Simulation summary

Crystal, Symmetry, System, measured, Functional, Remark, Result
tetragonal Au2Zn2Sn, No. 139, -, -, r2SCAN meta-GGA, -, "color coordinate L* 88; CIELAB a* 0.00; color parameter b* 0.00; CIE 1976 a,b chroma 0.00"
eta-TiNi3, No. 194, calculated at 600 K, -, r2SCAN meta-GGA, -, median mean free path of heat carriers 8.9 nm; median v_g of heat-carrying phonons 2.8 km s⁻¹; κ-weighted median phonon relaxation time 4.0 ps
rhombohedral Pd20Te7(01-12) on a wurtz-stannite Cu2MgSiS4(010) substrate, -, -, -, r2SCAN+rVV10 with HSE06 band edges, this method failed a lab check: a barrier's change between two metals on one substrate, electron Schottky barrier 1.83 eV; hole Schottky barrier 1.27 eV
cubic Rb2NbCl6, No. 225, -, -, r2SCAN+rVV10, -, energy above the convex hull 0.0 meV per atom; energy of cohesion 3.82 eV per atom; density ρ 3.21 g/cm3
monoclinic Rb8Au2O3, No. 12, -, -, r2SCAN+rVV10, -, average Bader volume of Rb 30.6 Å^3; average Bader volume of Au 54.6 Å^3; average Bader volume of O 22.0 Å^3
η-AuSn4, Ccce, +3.6% uniaxial strain along [100], -, GGA-PBEsol, -, calculated band-gap energy 0.0 eV
MgZnSe2, Pmc21, "Zn on Se's site, site 2b at 0.5 0.34 0.87, in the growth that favours it most", -, r2SCAN+rVV10 with HSE06 band edges, further charges may be stable, formation energy E_f of the defect with charge +2 for a Fermi level at the top of the valence band 0.04 eV; formation energy E_f of the defect with charge +1 for a Fermi level at the top of the valence band 1.43 eV; formation energy E_f of the defect with charge 0 for a Fermi level at the top of the valence band 3.35 eV; formation energy E_f of the defect with charge -1 for a Fermi level at the top of the valence band 6.06 eV; formation energy E_f of the defect with charge -2 for a Fermi level at the top of the valence band 9.41 eV; formation energy E_f of the defect with charge -3 for a Fermi level at the top of the valence band 13.03 eV
monoclinic ZrTa8Nb2, No. 12, -, -, r2SCAN meta-GGA, -, unscreened Drude ħω_p 6.25 eV; minimum unscreened plasma energy over polarizations 5.47 eV; energy of the lowest-lying plasmon 21.15 eV; plasmonic quality factor −ε_1/ε_2 at 633 nm 0.63; solar-weighted absorptance of an optically thick sample 31 %; T_lum (film thickness 10 nm) 41 %
orthorhombic HgMn3STe3, No. 38, in the unit cell of HgZn3STe3, -, GGA-PBEsol, -, total magnetic moment per atom 1.8 μB/atom
tetragonal Ca4MgF10, No. 87, -, -, r2SCAN meta-GGA, -, bulk modulus divided by modulus of rigidity 3.50; longitudinal acoustic velocity 6.30 km s⁻¹; v_t 2.87 km s⁻¹; average elastic wave velocity v_m 3.23 km s⁻¹; Debye temperature θ_D 412 K; amorphous limit of the lattice thermal conductivity 1.2 W/(m K)
trigonal YGaN2, No. 164, -, -, r2SCAN meta-GGA, -, calculated lowest direct bandgap 1.026 eV
tetragonal AuSn, No. 139, -, -, r2SCAN meta-GGA, -, "plasma energy ħω_p 7.96 eV; √⟨v_F²⟩ 11.4 ×10⁵ m/s; ρ_0 × λ 9.30 ×10⁻¹⁶ Ω m²; ω_p,min 7.79 eV; ħω_p (max) 8.28 eV; ρλ along the most favorable axis 8.83 ×10⁻¹⁶ Ω m²"
monoclinic C7H8ClNO, No. 14, -, -, r2SCAN+rVV10, -, absolute value of the nuclear quadrupole coupling constant of nitrogen 0.905 MHz; highest-frequency N NQR line 0.871 MHz; principal EFG component V_zz at the Cl site 2.91 ×10²¹ V/m²; electric field gradient asymmetry η at the chlorine nucleus 0.07; absolute value of the nuclear quadrupole coupling constant of chlorine 5.74 MHz; highest-frequency Cl NQR line 2.87 MHz
tetragonal zircon bismuth vanadate, No. 141, -, BiVO4 (C2/c): bulk modulus = 150 GPa, r2SCAN meta-GGA, -, bulk modulus B 125 GPa
tetragonal Pd7SnSb2Te2, No. 139, -, -, r2SCAN meta-GGA, -, Te 5p PDOS at E_F (states/eV/Te atom) 0.57
InAs/In0.625Al0.375P heterojunction grown on InP(001), -, -, -, HSE06 + SOC, -, E_c(In0.625Al0.375P) - E_c(InAs) 0.975 eV; E_v(InAs) - E_v(In0.625Al0.375P) 0.643 eV; calculated E_g(InAs) 0.319 eV; calculated E_g(In0.625Al0.375P) 1.937 eV
orthorhombic Li2SrMg10(101) surface, No. 69, -, -, r2SCAN meta-GGA, -, surface energy σ 0.7 J m⁻²
monoclinic BaZr2F10, No. 15, -, -, HSE06 hybrid DFT, -, calculated direct band gap 8.30 eV
tetragonal YAu2InGa, No. 129, -, -, r2SCAN meta-GGA, -, shear modulus of elasticity 25.6 GPa; elastic modulus 70.7 GPa; Poisson's ratio ν 0.38; density ρ 10.5 g/cm3; bulk modulus under hydrostatic loading 98.7 GPa; universal anisotropy index A^U 0.11
tetragonal ZrFeNiSi2, No. 119, -, -, r2SCAN meta-GGA, -, σ_abs/V for a small spherical nanoparticle in water at λ = 400–700 nm 16 μm²/μm³; σ_abs/V for a small spherical nanoparticle in water at λ = 700–1350 nm 6.5 μm²/μm³
cubic hafnium disulfide, No. 227, Nb_Hf, -, r2SCAN with HSE06 band edges, -, number of unpaired electrons per defect of charge +1 0.00; number of unpaired electrons per defect of charge 0 1; number of unpaired electrons per defect of charge -1 2
Heusler ScPd2Sn, -, spin-orbit: if heavy, -, "Eliashberg theory (on r2SCAN's linear response, with PBEsol's spin-orbit correction)", -, "clean-limit coherence length (r2SCAN, with any SOC correction) 149 nm; relative spread of the superconducting gap over the Fermi surface (r2SCAN, with any SOC correction) 75 %; electron–phonon coupling constant times mean square phonon energy (r2SCAN, including any spin–orbit correction) 73 meV²"
trigonal Sr3OS2, No. 164, -, -, r2SCAN shifted to the HSE06 gap, -, long-wavelength limit of the optical refractive index n_∞ 2.03; high-frequency relative permittivity 4.12; real part of the complex refractive index at 589 nm 2.10; optical anisotropy Δn in the long-wavelength limit 0.025; 589 nm birefringence 0.027; Abbe number 20
SrCaSn4, F-43m, 119Sn Mössbauer spectrum, -, r2SCAN meta-GGA, -, Sn Mössbauer isomer shift with respect to CaSnO3 or SnO2 2.46 mm/s; quadrupole splitting ΔE_Q of Sn -0.78 mm/s; principal EFG component V_zz at the Sn site 9.43 ×10²¹ V/m²; electric field gradient asymmetry η at the tin nucleus 0.00
CaNi2Zn9, P6/mmm, -, -, r2SCAN meta-GGA, -, volume per atom 15 Å^3/atom
tetragonal La2MgAg4Al3, No. 115, -, -, r2SCAN meta-GGA, -, ρλ along the worst axis 24.0 ×10⁻¹⁶ Ω m²; current spin polarisation P 10 %
Y6PN2S3, C2/m, -, -, r2SCAN meta-GGA, -, 450 nm reflectance 16 %; 550 nm reflectance 11 %; 633 nm reflectance 37 %; 650 nm reflectance 42 %
L12 Pd3Sn, -, -, volume = 15.71 Å³/atom (diffraction), PET-OMAD-S (machine-learned potential), -, volume per atom 16 Å^3/atom
Zn2SSe, R3m, -, -, PBEsol+D3, doubtful: it includes the strain energy of another functional's geometry, energy per atom referenced to the Cm structure 3.40 meV per atom
trigonal TlPu2Cl6, No. 162, -, -, HSE06 hybrid DFT, -, calculated band-gap energy 0.6 eV
tetragonal CaCu2P, No. 119, -, -, TM, -, heat of formation -0.3 eV per atom
hexagonal Pd6Ga2P, No. 189, -, -, r2SCAN meta-GGA, -, Pd 4d PDOS at E_F (states/eV/Pd atom) 0.23; Ga 4s PDOS at E_F (states/eV/Ga atom) 0.092; Ga 4p PDOS at E_F (states/eV/Ga atom) 0.32; P 3p PDOS at E_F (states/eV/P atom) 0.46